Simulation summary

With HSE (33% exact exchange) with charged-cell correction, we obtain for a crystal of ZnO grown under hydrogen at 10^−0.5 bar, anion share 1 and a temperature of 1300 °C, with lithium doping of 10^20 per cm³ (remark: hydrogen from H2 or its compound with the anion, whichever gives it the lower chemical potential) an acceptor energy level of 0.499 eV.
Calculations on A15 Nb3Sn with r²SCAN (remark: the magnetic order is undecided) yield a site magnetic moment (max.) of 0.10 μB, a magnetic polarization J of 0.08 T, an abs(P(EF)) of 19 % and a ferromagnetic stabilization energy relative to the lowest competing magnetic order of 2 meV per magnetic atom.
Calculations on MgCu2ZnGe2 (space group P4/nmm) with r²SCAN yield a net spin moment of 0.00 Bohr magnetons per atom.
Calculations on Au4In7Sb (space group Amm2, No. 38) with PET-OMAD-S (machine-learned potential) yield an atomic volume of 23.6 Å3/atom.
With r2SCAN+rVV10, we obtain for AgBa2IO6 (space group Fm-3m, No. 225) a ρ of 6.73 g cm⁻³, a signed distance to the hull of all other phases (positive above) of -21 meV/atom and a cohesive energy of 4.35 eV atom⁻¹.
Calculations on δ-YH2 (space group Fm-3m) with r²SCAN yield a ΔEf of -0.80 eV atom⁻¹. Experimentally, it has a formation enthalpy of -225 kJ/mol.
Calculations on a crystal of GeO2 grown under hydrogen at 10^−4 bar, anion share 1 and a temperature of 700 °C, with aluminum doping of 10^20 per cm³ with VASP (PBEsol) (remark: hydrogen from H2 or its compound with the anion, whichever gives it the lower chemical potential) yield a Fermi level EF at T = 300 K of -0.00573 eV, a log10 of the compensating charge concentration in cm⁻³ of 13.67 and a thermodynamic supersaturation of -0.244 eV.
With MACE-MPA-0+D3(BJ) (machine-learned potential), we obtain for a freestanding sheet of ordered W0.5Mo0.5Se2 (space group Pmmn, No. 59) (2-layer-thick film) a cleavage energy Ecl of 0.50 J m⁻².
Calculations on Hf7N4O8 (space group P1, No. 1) with GGA-PBE yield a calculated minimum direct energy gap of 3.38 eV.
Calculations on F6PTl (space group R-3, No. 148) with r²SCAN yield a ρ of 5.04 g cm⁻³, a signed distance to the hull of all other phases (positive above) of -142 meV/atom and a cohesive energy of 4.05 eV atom⁻¹. As measured, F6PTl (cubic, Fm-3m) has a density of 4.6 g/cm³.
Calculations on TiOCl (space group Pmmn) (u: 6.0, double counting: following, kelvin: 600) with PBEsol+DMFT at 600 K with U = 6 eV yield a relative DMFT spectral weight of the magnetic ions at the poorer gap edge (taken as 0 for no gap or a gap set by a wide band) of 91 %.
With HSE06@PBE, we obtain for hexagonal ILi a calculated direct gap Eg,dir of 5.310 eV. Experiment gives ILi (P63mc) an optical gap of 6.12 eV (film, exciton spectrum).
Calculations on AlB2-type YB2 (space group P6/mmm) (+1.5% biaxial strain in the (10-10) plane, other dimensions held) with r²SCAN yield a lowest zone-centre optic mode frequency (negative when imaginary) of 333.9 cm⁻¹, an electron-phonon mass enhancement parameter λ of 0.434 and an electron mean free path (EMFP) at 300 K of 8.921 nm.
With GGA-PBE, we obtain for Ca2Ge2Mn (space group Cmcm, No. 63) a site magnetic moment (max.) of 3.34 μB, a magnetic polarization J of 0.00 T, an abs(P(EF)) of 0.0 % and a ferromagnetic stabilization energy relative to the lowest competing magnetic order of -246 meV per magnetic atom.
With GGA-PBE, we obtain for I4Na2Zn (space group P2_1, No. 4) a ρ of 3.53 g cm⁻³, a signed distance to the hull of all other phases (positive above) of 31 meV/atom and a cohesive energy of 2.18 eV atom⁻¹.
Calculations on Pd3Se2Tl2 (space group R-3m, No. 166) with PET-OMAD yield a (∂P/∂T)_V at 300 K (MLIP) of 4.37 MPa/K.
With GGA-PBEsol, we obtain for HfZrC2 (space group I41/amd) an atomic volume of 12.5 Å3/atom.
With GGA-PBEsol, we obtain for CsCl-type CdSr a ρ(300 K) of 20.4 μΩ·cm.
Calculations on Li2CuSb (space group F-43m) with PET-OMat-S (machine-learned potential) yield a ΔEf of -0.42 eV atom⁻¹.
Calculations on Ge9Si (space group R3m) (+2.25% shear strain between [1-100] and [0001]) with GGA-PBEsol yield a calculated band gap Eg of 0.00 eV.
Calculations on RbYO2 (space group R-3m) with the RPA on the volume (on PBEsol's orbitals) yield a RPA equilibrium volume of 16.90 Å3/atom.
Calculations on BaP2Pd2 (space group I4/mmm, No. 139) with GGA-PBEsol yield a ΔEf of -0.81 eV atom⁻¹.
Calculations on Ca3Cd2N (space group P-3m1, No. 164) with r²SCAN yield an atomic volume of 25.2 Å3/atom.
Calculations on MoN3Zr2 (space group P-3m1, No. 164) (-0.8% uniaxial strain parallel to [0001]) with LDA yield a N(E) within ~0.2 eV of EF of 0.500 states/eV per atom.
With r2SCAN+rVV10, we obtain for Al2CaTe4 (space group I-4, No. 82) a minimum optical phonon frequency at q = 0 of 55 cm⁻¹ and a highest phonon frequency at Γ with the non-analytical term correction of 360 cm⁻¹.
With r2SCAN+D4, we obtain for O3SbTa (space group P-1, No. 2) a net spin moment of 0.00 Bohr magnetons per atom.
Calculations on hexagonal O10P4 (space group R3c, No. 161) with r2SCAN+D4 yield an atomic volume of 13.8 Å3/atom. Measurements on it find a volume of 14.48 Å³/atom (diffraction).
Calculations on Cu2PtW (space group P4/mmm, No. 123) with GGA-PBEsol (remark: doubtful) yield a ρ(300 K) of 67.3 μΩ·cm.
Calculations on Al2As2K2O7 (space group P6_3mc, No. 186) with the Bethe-Salpeter equation (on r2SCAN's bands, from G0W0's gap) yield a calculated energy of the lowest optically active exciton (with Eg from G0W0) of 5.96 eV.
Calculations on CuMnVO5 (space group C2/c) with r2SCAN+U yield a calculated minimum direct energy gap of 1.06 eV.
With HSEsol, we obtain for BiNa6Sb (space group P-6m2, No. 187) (using the Na6AsBi cell parameters) a calculated direct gap Eg,dir of 0.730 eV.
Calculations on BiSeI (space group P21/m) with r2SCAN+rVV10 yield a total (electronic + ionic) dielectric constant of 30.3.